The point defect Be(Sn) in ilmenite-type ZnSnO3 (1/8 substitution) was studied in DD-r2SCANH, where its calculated widest gap in the density of states around EF equals 2.431 eV, its calculated gap between the highest occupied and lowest unoccupied levels equals 1.759 eV, its total magnetization of the cell equals 2 Bohr magnetons and its maximum local spin moment equals 0.515 Bohr magnetons. As measured, undoped ZnSnO3 (R-3) has an optical gap of 3.7 eV (at an unstated temperature, by optical absorption).